In the laboratory, PuRu3C (Pm-3m, 5 atoms per cell, polycrystal, X-ray diffraction) shows a conventional cell volume of 70.75 Å³.